## Ag2In2SeS3 in C2, F on Se's site
HSE06 results
(1+/0) thermodynamic transition level above the valence band edge: 1.33 eV
(1+/0) thermodynamic transition level below the conduction band edge: 0.02 eV

## AlCu₂Y in Fm3̄m
r2SCAN results
atomic volume: 16.6 Å³/atom

## Ca2ZrO3 in C2/m
r2SCAN results
theoretical energy band gap: 0.00 eV

## S₂Ta in R3̄m, under uniaxial strain of +1% in the [0001] direction
rev-vdW-DF2 results
atomic volume: 19.5 Å³/atom
expt.: unstrained S2Ta (Fmm2): volume = 35.06 Å³/atom (diffraction)

## GeNiPtSi in Pmm2, external pressure of 2.5 GPa
SOGGA results
min. optical phonon freq. at Γ (imag. as negative): 137.6 cm⁻¹

## CInTiV in P6₃mc
r2SCAN+D3(BJ)-ATM results
remark: doubtful: a missing or small moment may come from starting with too little spin, or none
average DOS within approximately ±0.4 eV of the Fermi level: 0.554 states/eV per atom

## Ga₅RuSc in P4/mmm
r2SCAN results
intraband plasma frequency: 4.92 eV
√⟨v_F²⟩: 6.95 ×10⁵ m/s
resistivity–mean free path product (ρλ): 14.5 ×10⁻¹⁶ Ω m²
smallest principal plasma frequency: 4.65 eV
Drude plasma energy (maximum over directions): 5.05 eV
ρλ product along the best axis: 13.4 ×10⁻¹⁶ Ω m²

## orthorhombic GeS in Pnma
optB86b-vdW results
ΔHf: -0.34 eV/atom
expt.: formation enthalpy = -69 kJ/mol (298 K)